First-principles data

Crystal & Space group & Case & Functional & Luminescence energy of divalent manganese [eV] \\
\hline
Ca$_{8}$GeHf$_{3}$O$_{16}$ & P2$_{1}$/m & ion: Mn2+ & a hybrid's calculation of manganese's light (HSE06 ΔSCF on r2SCAN+U's structure, scaled to measurement) & 1.8 \\
nordenskiöldine (B$_{2}$CaO$_{6}$Sn) & - & - & a hybrid's calculation of manganese's light (HSE06 ΔSCF on r2SCAN+U's structure, scaled to measurement) & 2.34 \\